* Cs2AuSn2 intermetallic (space group C2/c): r²SCAN net spin moment 0.0 μB/atom
* Hg3ZnTe4 (space group I-42m): r2SCAN+rVV10 ρ 7.43 g/cm^3, E_compound − E_competing phases 4 meV atom⁻¹, energy of cohesion 1.99 eV/atom
* potassium hafnium sulfide K2HfS3 (space group Cmc21): G0W0@r2SCAN, before the exciton calculated G0W0 band gap without excitonic effects 3.84 eV
* cubic PbHfO3 (space group Pm-3m): HSE calculated minimum direct band gap 3.532 eV; vs measured: PbHfO3 (perovskite, Pbam): band gap 3.4 eV (optical measurement)
* beryllium gallium selenide BeGa2Se4 (space group I-4): r2SCAN+rVV10 volume per atom 22 Å³ per atom
* Cs18Cu5O6Te6 (space group P1): r²SCAN ρ 4.12 g/cm^3, E_compound − E_competing phases 25 meV atom⁻¹, energy of cohesion 2.94 eV/atom
* cesium gallium fluoride Cs2GaF5 (space group P4/mmm): r²SCAN static relative permittivity 6
* cesium lithium vanadium oxide Cs2LiVO4 (space group Cmc21): GGA-PBE ρ 4.06 g/cm^3, energy of cohesion 4.88 eV/atom
* TiMoN2 (space group Imm2), -2.4% biaxial strain in the (001) plane: r2SCAN+rVV10 volume per atom 9 Å³ per atom
* cubic perovskite CsHgF3: self-consistent phonons (a learned potential corrected by r2SCAN, on DFT's structure as the potential relaxed it when warm) vibrational free energy F_vib at T = 300 K (SCPH, r²SCAN-corrected ML potential) -44.5 meV atom⁻¹, anharmonicity metric σA (SCPH, T = 300 K, relaxed with an MLFF corrected to the r2SCAN level) 0.4
* gadolinium ruthenium silicide GdRu3Si2 (space group P6/mmm): GGA-PBE calculated band-gap energy 0.0 eV
* BaLuBiS4 (space group Pnma): GGA-PBEsol (remark: without LO-TO splitting) maximum zone-center phonon frequency (no LO-TO splitting) 313 cm-1
* CuScO2, doped with 10^19.7 cm⁻³ Ca, grown at 1000 °C with anion share 0.8 and copper share 0.5: HSE06 defect energies in mass-action equilibrium log10 of the p-type carrier density in 1/cm³ 18.74
* Cu2Fe2SeS3 (space group C2): r2SCAN+rVV10 heat of formation -0.5 eV/atom
* cubic double perovskite Ba2ZnWO6: an optimally tuned hybrid (PBE-based) tuned fraction of short-range exact exchange 21.4 %, second central moment of the Wannier function used in the tuning procedure 1.47 Å²
* 20-µm-thick zinc-blende BP drift layer with a doping concentration of 5×10¹⁵ cm⁻³: Quantum ESPRESSO (PBE) (remark: an upper limit) log₁₀ J_tun at breakdown -20 A/cm²